{"compound": "trigonal HoCuS2", "space_group": "P3m1", "method": "DFT-HSE06", "remark": "4f levels left out", "theoretical minimum direct band gap [eV]": 3.00}
{"compound": "Cs2CaMgF6", "space_group": "Fm-3m", "method": "DFT-HSE06", "theoretical minimum direct band gap [eV]": 9.49}
{"compound": "hexagonal KSe (dipotassium diselenide)", "space_group": "P-62m", "method": "DFT-HSE06", "theoretical minimum direct band gap [eV]": 2.23}
{"compound": "trigonal LiNbTeO6", "space_group": "P312", "method": "DFT-HSE06", "theoretical minimum direct band gap [eV]": 3.76}
{"compound": "4H-gallium(III) phosphide", "method": "DFT-HSE06", "theoretical minimum direct band gap [eV]": 2.36, "measured": "GaP (zincblende, F-43m): smallest direct gap 2.8 eV (0 K)"}
{"compound": "tetragonal KH4F5", "space_group": "I41/a", "method": "DFT-HSE06", "theoretical minimum direct band gap [eV]": 10.05}
{"compound": "orthorhombic Cs3SrCa2Bi3", "space_group": "Pmmn", "method": "DFT-HSE06", "theoretical minimum direct band gap [eV]": 1.58}
{"compound": "tetragonal NaAgF4", "space_group": "I4/mcm", "method": "DFT-HSE06", "theoretical minimum direct band gap [eV]": 3.54}
{"compound": "rhombohedral Co3GaSnS2", "space_group": "R-3m", "method": "DFT-PBE", "theoretical minimum direct band gap [eV]": 0.14}
{"compound": "MgAl2SiN4", "space_group": "Pc", "method": "DFT-HSE06", "theoretical minimum direct band gap [eV]": 5.47}
{"compound": "CsKPdI6", "space_group": "F-43m", "method": "DFT-HSE06", "theoretical minimum direct band gap [eV]": 0.72}
{"compound": "trigonal Cs2Al2Sb2O7", "space_group": "P-3m1", "method": "DFT-r2SCAN", "theoretical minimum direct band gap [eV]": 4.08}
{"compound": "orthorhombic NiCrO4 (nickel chromate)", "space_group": "Cmcm", "method": "r2SCAN+U", "theoretical minimum direct band gap [eV]": 2.22}
{"compound": "cubic LiSr2MnH6", "space_group": "Fm-3m", "method": "r2SCANh", "theoretical minimum direct band gap [eV]": 2.88, "ρ [g cm⁻³]": 3.88}
{"compound": "orthorhombic CaCd2F6", "space_group": "Immm", "method": "DFT-HSE06", "theoretical minimum direct band gap [eV]": 6.27}
{"compound": "monoclinic AuPClF3", "space_group": "P21/m", "method": "r2SCAN+rVV10", "theoretical minimum direct band gap [eV]": 3.79}
{"compound": "defect stannite zinc gallium selenide", "method": "DFT-HSE06", "theoretical minimum direct band gap [eV]": 2.09, "measured": "band gap 2.32 eV (defective stannite, single crystal, 298 K, optical absorption)"}
{"compound": "tetragonal Li2Zn4O5", "space_group": "I-4", "method": "DFT-HSE06", "theoretical minimum direct band gap [eV]": 3.24, "ρ [g cm⁻³]": 4.91, "energy above the lowest-energy combination of other phases [meV/atom]": 33}
{"compound": "CsBiNb2O7", "space_group": "Pmc21", "method": "DFT-HSE06", "theoretical minimum direct band gap [eV]": 4.11, "theoretical band gap with SOC [eV]": 3.99, "ρ [g cm⁻³]": 6.16, "energy above the lowest-energy combination of other phases [meV/atom]": 0}
{"compound": "orthorhombic K2AgAsSe4", "space_group": "Fddd", "method": "DFT-PBE", "theoretical minimum direct band gap [eV]": 0.97}
{"compound": "orthorhombic K4ScCr2F12", "space_group": "Fdd2", "method": "r2SCANh", "theoretical minimum direct band gap [eV]": 2.81, "ρ [g cm⁻³]": 3.13}
{"compound": "orthorhombic NaAgS", "space_group": "Fddd", "method": "DFT-HSE06", "theoretical minimum direct band gap [eV]": 3.04}
{"compound": "Na2CrO4", "space_group": "Fd-3m", "method": "DFT-HSE06", "theoretical minimum direct band gap [eV]": 4.17}
{"compound": "orthorhombic Pr2SnS5", "space_group": "Pbam", "method": "DFT-HSE06", "remark": "4f levels left out", "theoretical minimum direct band gap [eV]": 0.72}
{"compound": "tetragonal LiHgPO4", "space_group": "P-421m", "method": "DFT-HSE06", "theoretical minimum direct band gap [eV]": 4.42}
{"compound": "monoclinic Ca2WO5", "space_group": "C2/c", "method": "DFT-r2SCAN", "theoretical minimum direct band gap [eV]": 3.60}
{"compound": "BeCO3", "space_group": "Aem2", "method": "r2SCAN0", "theoretical minimum direct band gap [eV]": 9.38, "ρ [g cm⁻³]": 2.26, "energy above the lowest-energy combination of other phases [meV/atom]": 11}
{"compound": "K3CuO", "space_group": "Pm-3m", "method": "DFT-HSE06", "theoretical minimum direct band gap [eV]": 1.56}
{"compound": "orthorhombic Rb2MgSiSe4", "space_group": "Fddd", "method": "r2SCAN+rVV10", "theoretical minimum direct band gap [eV]": 3.08}
{"compound": "cubic BiRhTe", "space_group": "P213", "method": "DFT-HSE06", "theoretical minimum direct band gap [eV]": 0.64}
{"compound": "cubic Ba2MgPoO6", "space_group": "Fm-3m", "method": "DFT-HSE06", "theoretical minimum direct band gap [eV]": 2.02}
{"compound": "AgVO3", "space_group": "C2", "method": "DFT-PBE", "theoretical minimum direct band gap [eV]": 1.92}